Calculated properties

## MnNa$_6$Se$_4$ (space group P6$_3$mc, #186)
r2SCAN+rVV10 results
energy above the convex hull: 0.0 meV/atom
cohesive energy: 3.13 eV per atom
crystallographic density D$_x$: 3.15 g/cc

## CrLaS$_3$ (space group Pnma, #62), (001) face, 13.0 Å thick
HISS results
calculated bandgap energy: 1.46 eV

## Cd4CrPaO8 (space group R3m)
r2SCAN+U results
Néel temperature: 3.6 K
magnetic transition temperature from mean-field theory (MFT): 4.5 K
Weiss temperature: 0.78 K
magnon band width: 1.0 meV
maximum magnon propagation speed: 0.29 km/s

## Sr(SCN)2 (space group C2/c), S on N's site, in equilibrium with the phases into which the crystal would decompose
r2SCAN with HSE06 band edges results
defect formation energy of the +1 charge state for E$_F$ at the valence band edge: -0.25 eV
defect formation energy of the 0 charge state for E$_F$ at the valence band edge: 2.06 eV
defect formation energy of the -1 charge state for E$_F$ at the valence band edge: 5.35 eV
defect formation energy of the -2 charge state for E$_F$ at the valence band edge: 8.78 eV
defect formation energy of the -3 charge state for E$_F$ at the valence band edge: 13.68 eV

## CoCu$_2$HoRa$_2$O$_7$ (space group Pmmm, #47)
r2SCAN+U results
minimum Co–O interatomic distance: 1.80 angstrom
minimum Cu–O interatomic distance: 1.94 angstrom
minimum Ho–O interatomic distance: 2.39 angstrom
minimum Ra–O interatomic distance: 2.78 angstrom

## ZnCu$_2$Mn (space group Fm$\bar{3}$m, #225)
r2SCAN results
absorptive part of the interband relative permittivity at 0.5 eV: 32
absorptive part of the interband relative permittivity at 0.75 eV: 12
absorptive part of the interband relative permittivity at 1 eV: 7.1
absorptive part of the interband relative permittivity at 1.25 eV: 22
absorptive part of the interband relative permittivity at 1.5 eV: 10
absorptive part of the interband relative permittivity at 2 eV: 4.2

## RhRuFeSi (space group F$\bar{4}$3m, #216)
r2SCAN results
Fe 3d PDOS at E$_F$ (states/eV/Fe atom): 1.11
Ru 4d PDOS at E$_F$ (states/eV/Ru atom): 0.24
Rh 4d PDOS at E$_F$ (states/eV/Rh atom): 0.47
Si 3p PDOS at E$_F$ (states/eV/Si atom): 0.14

## ordered Hf$_{0.75}$Ti$_{0.25}$O$_2$ (space group P$\bar{1}$, #2), holes in the valence band
r2SCAN + SOC results
absolute Seebeck coefficient S(T = 600 K) at doping level N = 1e+18 cm⁻³: 758 μV K⁻¹
absolute Seebeck coefficient S(T = 600 K) at doping level N = 1e+19 cm⁻³: 560 μV K⁻¹
absolute Seebeck coefficient S(T = 600 K) at doping level N = 1e+20 cm⁻³: 362 μV K⁻¹
absolute Seebeck coefficient S(T = 600 K) at doping level N = 1e+21 cm⁻³: 166 μV K⁻¹

## Na$_3$AsOS$_3$ (space group Cmc2$_1$, #36)
r2SCAN results
energy above the convex hull: 11 meV/atom
cohesive energy: 3.40 eV per atom
crystallographic density D$_x$: 2.50 g/cc

## Ga(010) on MgF2(110) (rutile structure)
r2SCAN+rVV10 results
remark: this method failed a lab check: a work of adhesion's change between two substrates
W$_{sep}$: 0.40 J/m^2
work of adhesion (capped at twice the metal surface energy): 0.40 J/m^2
equilibrium contact angle: 134 degrees

## SnHf$_8$ (space group I4/mmm, #139)
r2SCAN results
bandgap calculated with spin–orbit coupling (SOC): 0.00 eV

## CdSrCl$_4$ (space group I4$_1$/a, #88)
r2SCAN+rVV10 results
CBM effective mass: 0.48 m₀

## CdSiN$_2$ (space group Pna2$_1$, #33), calculated at 300 K
r2SCAN results
median mean free path of heat-carrying phonons: 420 nm
median heat-carrier speed: 3.7 km/s
median lifetime of heat-carrying phonons: 100 ps

## Al2O3, F migration by the interstitial mechanism, corundum, charge -1
CCSD(T) embedded in RPA+ results
remark: this method missed its lab check
migration energy barrier for 3D percolation: 2.47 eV

## indium nitrate (In(NO$_3$)$_3$) (space group Cc, #9), tin substituting for indium
r2SCAN with HSE06 band edges results
E$_{ZPL}$ (hole capture, initial charge -1): 2.71 eV
E$_{rel}$ (h⁺ capture at q = -1): 1.41 eV
⟨ħω⟩ (h⁺ capture, initial q = -1): 54 meV
ΔE$_b$ (classical, nonradiative hole capture, q = -1): 0.30 eV
free-to-bound emission peak (radiative hole capture, initial q = -1): 1.30 eV
emission linewidth at 300 K for hole capture by the -1 charge state: 0.74 eV

## KC$_6$O$_3$NH$_2$Cl$_2$ (space group P$\bar{1}$, #2)
r2SCAN+rVV10 results
bulk modulus: 12 GPa

## K2Cu2SnTe4 (space group Ibam)
r2SCAN+rVV10 results
mean atomic volume: 30.9 Å^3/atom

## Cu2As (space group Fm-3m), no spin
r2SCAN+rVV10 results
mean atomic volume: 14.9 Å^3/atom
lab value: Cu2As (P4/nmm): volume = 14.21 Å³/atom (diffraction)

## Ba2ZnF6 (space group Cmce), electrons
r2SCAN + SOC results
absolute Seebeck coefficient S(T = 300 K) at doping level N = 1e+18 cm⁻³: -430 μV K⁻¹
absolute Seebeck coefficient S(T = 300 K) at doping level N = 1e+19 cm⁻³: -238 μV K⁻¹
absolute Seebeck coefficient S(T = 300 K) at doping level N = 1e+20 cm⁻³: -83 μV K⁻¹
absolute Seebeck coefficient S(T = 300 K) at doping level N = 1e+21 cm⁻³: -20 μV K⁻¹

## MnFr$_3$O$_4$ (space group Imm2, #44)
r2SCAN+U+rVV10 shifted to the HSE06 gap results
real part of the refractive index for E ∥ a at 589 nm: 1.90
refractive index along the b axis at 589 nm: 1.90
refractive index along the c axis at 589 nm: 1.91

## AlInMg (space group I4mm, #107), neutral vacancy on the aluminum sublattice, 27-atom host supercell, chemical potentials taken from the elemental phases
r2SCAN+D3(BJ) results
remark: doubtful: it includes the strain energy of another functional's geometry
E$_f$: 0.13 eV

## Cu$_3$La$_2$Si (space group Fmmm, #69)
r2SCAN results
CIELAB lightness L*: 79
color coordinate a*: 4
colour coordinate b*: 14
chroma in the CIE L*a*b* colour space: 14

## orthorhombic calcium zirconate, +1.6% strain applied along the [010] axis
HSE06 results
calculated bandgap energy: 5.61 eV

## Bi$_2$CaBa$_2$ (space group Ibam, #72)
r2SCAN+rVV10 results
electron effective mass m$_n$* (density of states): 0.39 m₀
effective density of states for electrons at T = 300 K: 6e+18 cm^-3
energy separation to the next conduction band: 0.08 eV
effective mass (holes): 0.36 m₀
valence band DOS mass: 0.49 m₀
effective valence band density of states (300 K): 8.6e+18 cm^-3

## Al$_5$AgNi$_4$ (space group P4/mmm, #123)
PET-OMat-S (machine-learned potential) results
lowest Γ-point phonon frequency excluding acoustic modes (imaginary reported as negative): 63.69 cm^-1

## I-43m Li3NbO4(100) on Pm-3m BaSnO3(100)
r2SCAN+rVV10 results
W$_{sep}$: 1.94 J/m^2
minimum interfacial distance: 2.02 angstrom
interface dipole: -0.152 eV

## Sc$_7$P$_3$ (space group P6$_3$mc, #186)
r2SCAN results
mean atomic volume: 19.8 Å^3/atom

## CrRbSe$_2$ (space group R$\bar{3}$m, #166), ↑↑↓↓ spin order
HSE06 results
net magnetization: 0.00 Bohr magnetons per atom

## C$_{10}$H$_8$MnN$_6$O$_4$S$_2$ (space group P$\bar{1}$, #2)
HSE06 results
calculated smallest direct gap: 2.09 eV

## CuPt2F12 (space group P-1)
r2SCAN+rVV10 results
bulk modulus: 38 GPa

## AgBi2RhO6 (space group R3)
HSE06 + SOC results
undoped thermopower S at 600 K with relaxation time inversely proportional to the DOS: -637 μV K⁻¹
undoped thermopower S at 900 K with relaxation time inversely proportional to the DOS: -426 μV K⁻¹

## VRb$_2$Br$_4$ (space group I4/mmm, #139)
r2SCAN+U+rVV10 results
energy above the convex hull: 27 meV/atom
crystallographic density D$_x$: 3.88 g/cc